Simulation summary

Crystal & Space group & Case & Theory & Remark & Result & measured \\
\hline
GdMgPt & P-62m & - & PBE & - & ρ 9.50 g/cc; decomposition energy ΔE$_d$ (compound minus competing phases) -80 meV/atom; cohesive energy E$_c$ 4.51 eV atom⁻¹; total density of states (TDOS) at E$_F$ 0.96 per eV per atom & - \\
TaOsSb & F-43m & - & PBE & - & E$_f$ -0.22 eV atom⁻¹ & - \\
Cs$_2$CdIBr$_3$ & I4mm & - & HSE06 & - & calculated bandgap energy 3.29 eV & - \\
cesium sodium indium chloride & Fm-3m & - & HSE06 & - & calculated lowest direct bandgap 4.57 eV & optical gap = 4.9 eV (powder, UV-vis absorption) \\
SbFeO$_2$F$_2$ & C2/c & (100) in-plane biaxial strain of +1% & r²SCAN & - & largest local spin magnetic moment μ$_{spin}$ 4.162 μB; strain energy E$_s$ 0.766 meV/atom; mean in-plane stress (negative in compression) 1.394 GPa & - \\
Cs2RbCrF6 & Fm-3m & - & r²SCAN & - & ρ 4.46 g/cc; decomposition energy ΔE$_d$ (compound minus competing phases) -29 meV/atom; cohesive energy E$_c$ 4.24 eV atom⁻¹ & - \\
rock-salt SnSe & Fm-3m & - & r²SCAN & - & volume per atom 27.2 Å³ per atom & volume = 27.27 Å³/atom (diffraction) \\
K$_2$MoSe$_4$ & Pnma & - & r²SCAN+rVV10 & - & lowest optical phonon frequency 21 cm^-1; ω$_{max}$(Γ) with LO–TO splitting 367 cm^-1; frequency of K vibrating in phase with its periodic images 98 cm^-1 & - \\
Zr$_5$CuBi$_3$ & P6$_3$/mcm & - & PBEsol & - & mean linear thermal expansion coefficient at room temperature (full QHA, PBEsol) 10.8 ppm/°C; proportion of the expansion from γ > 0 modes offset by γ < 0 modes at room temperature in PBEsol 0.0 % & - \\
1T-HfS2 & P-3m1 & Te substituting for S, 1 in 18 & rev-vdW-DF2 & - & substitution energy E$_{sub}$ 1.56 eV & - \\
rock-salt titanium carbide & Fm-3m & at a pressure of 9 GPa & PBEsol & - & volume per atom 9.6 Å³ per atom & TiC (Fm-3m) at ambient pressure: volume = 10.13 Å³/atom (diffraction) \\
Ag$_2$SrO$_2$ & I4$_1$/amd & - & PBE & - & ρ 6.39 g/cc; decomposition energy ΔE$_d$ (compound minus competing phases) 44 meV/atom; cohesive energy E$_c$ 3.72 eV atom⁻¹ & - \\
layered lithium chromium oxide & - & - & PBE & not the ground state & net magnetic moment μ 0.75 μ_B/atom & - \\
monoclinic SrBiO$_3$ & - & - & r²SCAN & - & volume per atom 15.5 Å³ per atom & volume = 15.38 Å³/atom (diffraction) \\
alpha′-Ag3In & Pm-3m & - & LDA & - & mean Fermi speed 12.48 10⁵ m/s & - \\
magnesium metagermanate & R-3c & - & PBEsol & - & calculated bandgap energy 2.50 eV & MgGeO3 (Pbca): optical gap = 5.68 eV (polycrystal, 295 K, diffuse reflectance) \\